AFQMC on the volume (with the RPA's size correction) predicts that orthorhombic CaTiO3 has a bulk modulus by AFQMC of 190.4 GPa, a volume by AFQMC of 11.12 Å³ per atom and a correction by AFQMC to the volume of -0.2 %. When it is measured, the bulk modulus is 177 GPa (perovskite, isotropic aggregate) and the volume is 11.18 Å³/atom (298 K, diffraction).
HSE06 predicts that K2YO6I (Fm-3m) has an energy of formation of -1.73 eV/atom.
PET-MAD-S 1.6 (machine-learned potential) gives CsRbK2S2 (P4mm) a lowest optical phonon at the zone centre (negative if imaginary) of 42.01 cm⁻¹.
r2SCAN predicts that RhCu5Zn2 (Pbam) has an energy of formation of -0.14 eV/atom.
r²SCAN+rVV10 gives La3IrBiO (P2_1/m) a shear modulus of 25.9 GPa, a Young's modulus of 67.0 GPa, a Poisson ratio of 0.30, a density of 7.88 g/cm³, a hydrostatic bulk modulus of 54.0 GPa and a universal anisotropy index of 0.41.
r²SCAN+rVV10 shifted to the HSE06 gap gives C6H2PO2F5 (P2_1) an onset of direct absorption at 1 per μm of 5.11 eV, a computed onset above band gap of 0.07 eV, an onset of direct absorption at 10 per μm of 5.11 eV, a direct absorption at 589 nm of 0.00 per μm and an efficiency of an ideal solar cell 0.5 μm thick by direct absorption of 0.0 %.
HSE06 + spin-orbit coupling gives conduction electrons in GaAl3N4 (Pmn2_1) a Seebeck coefficient at 600 K (doping 1e+18 per cm³) of -426 μV/K, a Seebeck coefficient at 600 K (doping 1e+19 per cm³) of -234 μV/K and a Seebeck coefficient at 600 K (doping 1e+20 per cm³) of -82 μV/K.
r2SCAN predicts that CaBeSi2O6 (C2/c) has an energy above hull of 36 meV/atom, a cohesive energy of 6.34 eV/atom and a density of 2.89 g/cm³.
r2SCAN predicts that monoclinic Ag2CO3 has a gap slope with pressure of 13.8 meV/GPa, a computed gap slope with log volume of -0.64 eV, a computed least direct gap slope with log volume of -0.61 eV and a hydrostatic bulk modulus of 46.3 GPa.
r2SCAN gives B substituting for Be (site 1 of 3) in Be3Zn3SeTe5 (P3m1) (1 in 9) a lattice constant a of 4.101 Å, a lattice constant c of 20.20 Å, a mean distance from the doped site to its 4 nearest neighbours of 2.362 Å and a change in volume per atom of -0.605 %.
r2SCAN gives a neutral O vacancy in CaAl2O4 (P21/m) (site 2e at 0.14 0.25 0.07, O-rich) a defect formation energy of 7.26 eV.
r2SCAN predicts that ScIr5 (Cmmm) has an absorption of a small sphere in water (400 to 700 nm) of 8.9 μm²/μm³ and an absorption of a small sphere in water (700 to 1350 nm) of 3.1 μm²/μm³.
r2SCAN predicts that scheelite-type ThGeO4 has a bulk over shear modulus of 2.67, a longitudinal sound speed of 5.96 km/s, a transverse sound speed of 2.98 km/s, a mean sound speed of 3.34 km/s, a Debye temperature of 426 K and a minimum lattice thermal conductivity of 1.2 W/(m K).
PBEsol predicts that the Ti5Se4(101) surface (I4/m) (9.7 Å thick) has a density of states within about 0.2 eV of the Fermi level of 0.948 states/eV per atom.
vdW-DF2 predicts that A15 V3Ga has a volume of 14.4 Å³/atom.
r2SCAN gives Ir3In4 (R-3m) (remark: metallic, and in good metals electrons carry most of the heat) a bulk over shear modulus of 2.77, a longitudinal sound speed of 4.22 km/s, a transverse sound speed of 2.09 km/s, a mean sound speed of 2.34 km/s, a Debye temperature of 263 K and a minimum lattice thermal conductivity of 0.67 W/(m K).